r2SCAN+rVV10 predicts that C13H13N5O6 (space group P-1) has a mean Bader charge (C) of 0.32 e, a mean Bader charge (H) of 0.20 e, a mean Bader charge (O) of -0.67 e and a mean Bader charge (N) of -0.56 e.
r²SCAN gives Ba2SrCaPd (space group P4/mmm) a bulk modulus of 18 GPa.
r2SCAN+rVV10 predicts that cubic TiN (100) on top of orthorhombic Cs2S3 (110) has a shortest distance across of 2.63 Å and an interface dipole of 0.929 eV.
OFR2 gives CaIrNiP2 (space group I-4m2) a density of states within about 0.2 eV of the Fermi level of 0.627 states/eV per atom.
r2SCAN+rVV10 with HSE06 band edges predicts that an oxygen antisite on the fluorine site (O_F) in CH10AlFN2O6P2 (space group Cmcm) (at the chemical potentials of the host's decomposition phases) (remark: further charges may be stable) has a formation energy with Fermi level at valence band top (charge 0) of 3.33 eV and a formation energy with Fermi level at valence band top (charge -1) of 6.03 eV.
HSE gives SiNCl (space group Pca21) a calculated least direct gap of 6.94 eV, a density of 2.22 g/cm³ and an energy above competing phases of -12 meV/atom.
r2SCAN+rVV10 predicts that glassy Al0.69Ge0.14Si0.09B0.08O1.615 (remark: a learned potential made the glass) has a mean Born charge (Al) of 2.82 e, a mean Born charge (B) of 2.21 e, a mean Born charge (Ge) of 3.38 e, a mean Born charge (O) of -1.78 e and a mean Born charge (Si) of 3.18 e.
r²SCAN predicts that ZrFe6Ge4 (space group R-3m) has a states at the Fermi level of 0.35 per eV per atom.
r2SCAN+SOC predicts that holes in stibioclaudetite (SbAsO3) (space group P21/c) has a Seebeck coefficient at 600 K (doping 1e+18 per cm³) of 780 μV/K, a Seebeck coefficient at 600 K (doping 1e+19 per cm³) of 582 μV/K, a Seebeck coefficient at 600 K (doping 1e+20 per cm³) of 383 μV/K and a Seebeck coefficient at 600 K (doping 1e+21 per cm³) of 187 μV/K.
BEEF-vdW gives ZnAu2F8 (space group C2/m) a volume of 15.5 Å³/atom. Experiment gives ZnAu2F8 (P21/c) a volume of 14.07 Å³/atom (diffraction).
HSE06+SOC gives holes in BaCa2O3 (space group P-3m1) a Seebeck coefficient at 900 K (doping 1e+18 per cm³) of 844 μV/K, a Seebeck coefficient at 900 K (doping 1e+19 per cm³) of 646 μV/K, a Seebeck coefficient at 900 K (doping 1e+20 per cm³) of 449 μV/K and a Seebeck coefficient at 900 K (doping 1e+21 per cm³) of 260 μV/K.
r²SCAN gives Sc4Mg3In (space group I4/mmm) a magnetic moment of 0.00 μB/atom.
r²SCAN gives CaAl2O4 (space group P2_1/m) a field gradient Vzz (Ca) of 1.77 ×10²¹ V/m², a field gradient's asymmetry (Ca) of 0.94, a quadrupole coupling size (Ca) of 1.75 MHz and a highest NQR line (Ca) of 0.338 MHz.
r²SCAN gives YScCu4 (space group F-43m) a formation energy of -0.17 eV/atom.
PET-OMat-S+D3(BJ) (machine-learned potential) gives chalcopyrite ZnSiAs2 (space group I-42d) (-3.6% (110) biaxial strain) an energy relative to the unstrained cell of 26.63 meV/atom and a mean in-plane stress, positive in tension of -5.499 GPa.
HSE predicts that NbMo8 (space group I4/mmm) (+1% (001) biaxial strain) has a density of states within about 0.2 eV of the Fermi level of 0.405 states/eV per atom.
r2SCAN shifted to the HSE06 gap predicts that FeTeS (space group Pmn2_1) has a calculated onset above band gap of 0.21 eV, an onset of direct absorption at 10 per μm of 1.91 eV, a direct absorption at 589 nm of 26 per μm and an efficiency of an ideal solar cell 0.5 μm thick by direct absorption of 25.9 %.
r2SCAN+U predicts that NiAl2O4 (space group Cm) has an electron density of states mass of 7.1 m_e, an effective density of conduction states at 300 K of 4.8e+20 per cm³, a distance to the next conduction band of its spin of 0.06 eV, a hole mass of 34 m_e, a hole density of states mass of 11 m_e and an effective density of valence states at 300 K of 9.2e+20 per cm³.
r2SCAN+U predicts that VOF2 (space group C2) has a hole mass (at 2° from the normal to the bc plane) of 8.2 m_e.
r2SCAN+rVV10 with HSE06 band edges gives a holmium-on-indium substitution (Ho_In) in chalcopyrite In0.5Al0.5As (in the growth limit that most favours this defect) a formation energy with Fermi level in mid gap of 1.72 eV.
r²SCAN predicts that LaYSc6 (space group P-6m2) has a permittivity at 633 nm (ε1) of -0.74 and a permittivity at 633 nm (ε2) of 21.
r²SCAN predicts that the (210) surface of BaSeO4 (space group Pnma) (O-terminated, with O and 2 O beneath) has a filled surface states above valence top of 0.53 eV and a tensile surface stress averaged over directions of 1.0 N/m.
HSE gives a tin vacancy defect (Vac_Sn) in Zn2SnSe4 (space group I-4) (remark: further charges may be stable) a transition level above valence band (+2/+1) of 0.76 eV, a transition level below conduction band (+2/+1) of 1.01 eV, a transition level above valence band (+1/0) of 1.11 eV, a transition level below conduction band (+1/0) of 0.66 eV, a transition level above valence band (0/-1) of 1.51 eV and a transition level below conduction band (0/-1) of 0.26 eV.
r2SCAN+rVV10 predicts that Ga2PoSe4 (space group I4/m) has a mean Bader basin volume (Ga) of 13.9 Å³, a mean Bader basin volume (Po) of 34.6 Å³ and a mean Bader basin volume (Se) of 30.7 Å³.